{"formula": "NiCo3", "sg": "Pmmn, #59", "xc": "r²SCAN + SOC", "spin-only saturation magnetization μ₀M_s [T]": 1.65}
{"formula": "AgPd3", "sg": "Imm2, #44", "xc": "r²SCAN + SOC", "spin-only saturation magnetization μ₀M_s [T]": 0.13}
{"formula": "Ga2Ru3Mn", "sg": "Cmmm, #65", "xc": "r²SCAN + SOC", "spin-only saturation magnetization μ₀M_s [T]": 0.36}
{"formula": "Co2NiRh", "sg": "I4/mmm", "xc": "r²SCAN + SOC", "spin-only saturation magnetization μ₀M_s [T]": 1.43}
{"formula": "Ni2Mn", "sg": "Pnma, #62", "xc": "r²SCAN + SOC", "spin-only saturation magnetization μ₀M_s [T]": 1.70}
{"formula": "Fe5Co", "sg": "P2/m", "xc": "r²SCAN + SOC", "spin-only saturation magnetization μ₀M_s [T]": 2.53}
{"formula": "WMnF6", "sg": "R-3, #148", "xc": "r²SCAN + SOC", "spin-only saturation magnetization μ₀M_s [T]": 0.30}
{"formula": "RhNiMnGe", "sg": "I-4m2, #119", "xc": "r²SCAN + SOC", "spin-only saturation magnetization μ₀M_s [T]": 0.99}
{"formula": "Al2Fe4Mn2C", "sg": "P4/mmm, #123", "xc": "r²SCAN + SOC", "spin-only saturation magnetization μ₀M_s [T]": 1.71}
{"formula": "CuRh4Ni", "sg": "P4/mmm, #123", "xc": "r²SCAN + SOC", "spin-only saturation magnetization μ₀M_s [T]": 0.39}
{"formula": "V3AlNa4O8", "sg": "C2/m, #12", "xc": "r²SCAN + SOC", "spin-only saturation magnetization μ₀M_s [T]": 0.14}
{"formula": "Ti3CoPt2", "sg": "P4/mmm", "xc": "r²SCAN + SOC", "spin-only saturation magnetization μ₀M_s [T]": 0.29}
{"formula": "Al2CuMn", "sg": "P4/mmm, #123", "xc": "r²SCAN + SOC", "spin-only saturation magnetization μ₀M_s [T]": 0.63}
{"formula": "TiNi15Al4", "sg": "P4/mmm", "xc": "r²SCAN + SOC", "spin-only saturation magnetization μ₀M_s [T]": 0.19}
{"formula": "FeMnCr2", "sg": "Pmmm, #47", "xc": "r²SCAN + SOC", "spin-only saturation magnetization μ₀M_s [T]": 0.71}
{"formula": "Co5YGe3", "sg": "Cmcm, #63", "xc": "r²SCAN + SOC", "spin-only saturation magnetization μ₀M_s [T]": 0.56}
{"formula": "Co3TaSc2", "sg": "Cmmm, #65", "xc": "r²SCAN + SOC", "spin-only saturation magnetization μ₀M_s [T]": 0.27}
{"formula": "CuMn3Hf4", "sg": "Pmmm, #47", "xc": "r²SCAN + SOC", "spin-only saturation magnetization μ₀M_s [T]": 0.50}
{"formula": "CuPt4Ni5", "sg": "C2/m, #12", "xc": "r²SCAN + SOC", "spin-only saturation magnetization μ₀M_s [T]": 0.51}
{"formula": "Pt3PdRu2", "sg": "P4/mmm, #123", "xc": "r²SCAN + SOC", "spin-only saturation magnetization μ₀M_s [T]": 0.23}
{"formula": "MnZn15", "sg": "P-6m2", "xc": "r²SCAN + SOC", "spin-only saturation magnetization μ₀M_s [T]": 0.17}
{"formula": "GaZnFe14", "sg": "Cmmm, #65", "xc": "r²SCAN + SOC", "spin-only saturation magnetization μ₀M_s [T]": 2.22}
{"formula": "RhPd14In", "sg": "Amm2", "xc": "r²SCAN + SOC", "spin-only saturation magnetization μ₀M_s [T]": 0.26}
{"formula": "RhNi4", "sg": "I4/m, #87", "xc": "r²SCAN + SOC", "spin-only saturation magnetization μ₀M_s [T]": 0.82}
{"formula": "GaFe6", "sg": "R-3m, #166", "xc": "r²SCAN + SOC", "spin-only saturation magnetization μ₀M_s [T]": 2.12}
{"formula": "Ni6MnHf", "sg": "P6_3/mmc, #194", "xc": "r²SCAN + SOC", "spin-only saturation magnetization μ₀M_s [T]": 0.67}
{"formula": "Co6Ti5Mg", "sg": "Immm, #71", "xc": "r²SCAN + SOC", "spin-only saturation magnetization μ₀M_s [T]": 0.29}
{"formula": "AlCrZr", "sg": "Imma, #74", "xc": "r²SCAN + SOC", "spin-only saturation magnetization μ₀M_s [T]": 0.22}
{"formula": "RuMn4Ti5", "sg": "P4/mmm, #123", "xc": "r²SCAN + SOC", "spin-only saturation magnetization μ₀M_s [T]": 0.29}
{"formula": "Au4AgTi", "sg": "Pmmm, #47", "xc": "r²SCAN + SOC", "spin-only saturation magnetization μ₀M_s [T]": 0.11}
{"formula": "RhMnP", "sg": "Pnma, #62", "observed": "RhMnP (P-62m): saturation moment per atom 1.067 μB (single crystal, 2 K, SQUID magnetometry)", "xc": "r²SCAN + SOC", "spin-only saturation magnetization μ₀M_s [T]": 0.96}
{"formula": "HfAg2F7", "sg": "C2/c, #15", "xc": "r²SCAN + SOC", "spin-only saturation magnetization μ₀M_s [T]": 0.10}